Simulation summary

r2SCAN gives KNa3Mg4(BO3)4 (R3) a computed bandgap energy of 5.2 eV.
r2SCAN+rVV10 predicts that YSnI (R-3m, No. 166) has a heat of formation of -1.0 eV atom⁻¹.
r2SCAN gives Ru7As (P-6m2, No. 187) a cell volume per atom of 14 Å3/atom.
r2SCAN predicts that MgWB4 (Immm) has a solar-weighted absorptance of a planar surface of 44 %, a plasmonic figure of merit −ε′/ε″ at 633 nm of 0.21, a power reflection coefficient at 633 nm of 52 % and a daylight transmittance at a film thickness of 10 nm of 40 %.
In experiments on RbF (Fm-3m), the band gap is 10.3 eV (rock salt, mostly low-temperature values). HSE06 predicts that rock salt RbF has a computed min. direct gap of 7.78 eV.
r2SCAN gives Zr2AsSe (R-3m) a cell volume per atom of 21 Å3/atom.
r2SCAN+rVV10 predicts that Tl5Te2I (I4/mcm, No. 140) has a mass per unit volume of 8.49 g/cm3, an energy above the convex hull of competing phases of -18 meV atom⁻¹ and an atomisation energy per atom of 2.73 eV atom⁻¹.
rVV10 predicts that CrMo3O12 (Pm) (+1% uniaxial strain along [010]) has a hole effective mass mh* harmonically averaged over directions of 1.867 m_0, a strain energy of 0.733 meV atom⁻¹ and a σ (uniaxial, tension positive) of 1.863 GPa.
r2SCAN+rVV10 gives LiYbBi (Pnma, No. 62) a mass per unit volume of 8.71 g/cm3, an energy above the convex hull of competing phases of -61 meV atom⁻¹ and an atomisation energy per atom of 3.03 eV atom⁻¹.
Boltzmann equation in PET-MAD, on a structure that the potential relaxed and DFT didn't gives NaIO3 (Pnma, No. 62) (temperature: 300) a directionally averaged lattice contribution to the thermal conductivity at 300 K (MLFF + BTE) of 1.77 W/mK, a κph at 300 K along the most thermally conductive direction, from the BTE using a machine learning potential (MLP) of 1.91 W/mK, a smallest principal value of the MLIP-based BTE lattice thermal conductivity tensor at 300 K of 1.65 W/mK, a highest-to-lowest directional ratio of lattice thermal conductivity κl at 300 K obtained by solving the BTE with a machine learning potential (MLP) of 1.15, an isotropic average of κl at 300 K in the absence of isotopic disorder (MLFF-based Boltzmann transport calculation) of 1.77 W/mK and a MLIP-predicted mean relative line width of the phonon modes at 300 K from the Peierls-Boltzmann equation of 3.6 %.
PBEsol+DMFT at 600 K predicts that PbMnO2 (Pnma, No. 62) (double counting: following, kelvin: 600) has a smaller of the magnetic-ion shares of the valence and conduction band edge states in DMFT, taken as 0 when no gap exists or a wide band sets it of 1 % and a DMFT lasting moment m averaged over the Mn sites of 4.8 μ_B.
r2SCAN, from the optical spectrum predicts that CuAl (Pm-3m, No. 221) has an intraband plasma frequency of 7.34 eV.
r2SCAN+U predicts that Fe13Mo3O24 (P-3m1, No. 164) (remark: the magnetic order is undecided) has a maximum local magnetic moment of 3.91 μ_B.
r2SCAN+rVV10 predicts that Tl2Hg2CdTe4 (Cc, No. 9) has a mass per unit volume of 8.21 g/cm3, an energy above the convex hull of competing phases of 22 meV atom⁻¹ and an atomisation energy per atom of 2.24 eV atom⁻¹.
r2SCAN+rVV10 gives Li2IrPt (P-6m2, No. 187) a current spin polarisation (positive for majority spin) of 0.0 %, a root mean square Fermi velocity of 7.15 10⁵ m/s, a smallest unscreened plasma frequency for any polarisation direction of 0.87 eV, a bulk resistivity times mean free path, ρ0λ of 8.9 10⁻¹⁶ Ω m², a resistivity × electron MFP, best axis of 6.0 10⁻¹⁶ Ω m² and a product of bulk resistivity and mean free path along the least favourable axis of 243.3 10⁻¹⁶ Ω m².
r2SCAN+rVV10 predicts that NaC8 (R3m, No. 160) has a transparency bandwidth above the lowest plasmon energy of 1.06 eV, a width of the photon-energy interval showing hyperbolic behaviour of 1.65 eV, a C* of 79, a CIELAB lightness of 80, a CIELAB red–green component of -14 and a b* component in CIE L*a*b* color space of 78.
r2SCAN+U+rVV10 gives Na2AgFeCl6 (P2_1/c, No. 14) a computed min. direct gap of 1.36 eV.
r2SCAN+rVV10 predicts that KRu3O6 (P-1) has a mass per unit volume of 5.15 g/cm3, an energy above the convex hull of competing phases of 37 meV atom⁻¹, an atomisation energy per atom of 5.07 eV atom⁻¹ and a D(EF) of 0.11 per eV per atom.
a Pourbaix diagram (r2SCAN, with tabulated energies of ions and oxides) predicts that Sc4Pt3 (P4/mmm) (pH: 7) has a thermodynamic driving force for aqueous decomposition at pH 7 and a potential of 1.23 V of 4.81 eV atom⁻¹, an atomic fraction lost to dissolution or gas evolution at pH 7 and 1.23 V (excluding O and H) of 0.0 % and a volume ratio of oxygen-containing solid products to the parent phase at pH 7 and 1.23 V of 1.5.
a learned potential, in random cells that it relaxed and DFT didn't gives Zr3Nb6Ge2C7 (R-3m, No. 166) (pair: Nb Zr) an ordering energy from a machine-learned potential of 10 meV atom⁻¹.
HSEsol gives HgBrF (Pnma, No. 62) a total magnetic moment per atom of 0.0 μB per atom.
PW91 predicts that NaZnSb (P4/nmm, No. 129) has a N(E) within ~0.2 eV of EF of 0.106 states/eV per atom.
PBEsol predicts that LuTi3N4 (Pm-3m, No. 221) has a mass per unit volume of 7.618 g/cm3, a nearest-neighbor distance averaged over all atoms of 2.169 angstrom, a lattice constant a of 4.338 angstrom, an avg. distance from Lu to its 6 NNs of 2.169 angstrom and an avg. distance from Ti to its 6 NNs of 2.169 angstrom.
PBE with independent particles and HSE06's gap, at long wavelengths predicts that ErS2 (P2_1/c, No. 14) (gap: HSE06, wavelength: 589, thickness: 500) has an independent-particle refractive index in the long-wavelength limit of 3.03 and a zero-frequency birefringence at the independent-particle level of 0.522.
r2SCAN gives Ba3TeO6 (R-3, No. 148) a total magnetic moment per atom of 0.0 μB per atom.
Experimentally, CsSH (Pm-3m) has a formation enthalpy of -263 kJ/mol (298 K). r2SCAN+rVV10 gives CsSH (I4/m, No. 87) a heat of formation of -1.0 eV atom⁻¹.
r2SCAN gives Th2RuGe2 (C2/m, No. 12) a heat of formation of -0.8 eV atom⁻¹.
phonons alone in PBEsol, at 300 K gives Ti2TaB4 (Pmm2, No. 25) an electron mean free path at 300 K of 18.4 nm.
r2SCAN+rVV10 predicts that Cs2PdPb6 (P-62m, No. 189) has a current spin polarisation (positive for majority spin) of 0.0 %, a root mean square Fermi velocity of 4.78 10⁵ m/s, a smallest unscreened plasma frequency for any polarisation direction of 1.11 eV, a bulk resistivity times mean free path, ρ0λ of 33.3 10⁻¹⁶ Ω m², a resistivity × electron MFP, best axis of 13.4 10⁻¹⁶ Ω m² and a product of bulk resistivity and mean free path along the least favourable axis of 128.1 10⁻¹⁶ Ω m².
r2SCAN predicts that Ba3MgGeN4 (Pnna) has a heat of formation of -0.8 eV atom⁻¹.
r2SCAN predicts that ordered Zr0.5Ti1.5As (I4mm, No. 107) has a total magnetic moment per atom of 0.0 μB per atom.
PBEsol+DMFT at 600 K gives Ba2Fe4Cr2O11 (R3, No. 146) (double counting: following, kelvin: 600) a smaller of the magnetic-ion shares of the valence and conduction band edge states in DMFT, taken as 0 when no gap exists or a wide band sets it of 28 %.